Computed values

At the DFT-HSE06 level, double perovskite Ba2ScTaO6 in Fm-3m shows a calculated smallest direct gap of 4.673 eV. As measured, Ba2ScTaO6 (Fm-3m) has a band gap of 4.66 eV (powder, diffuse reflectance).
At the mBJ level, orthorhombic AlAsO₄ in Cmmm shows a calculated smallest direct gap of 3.379 eV.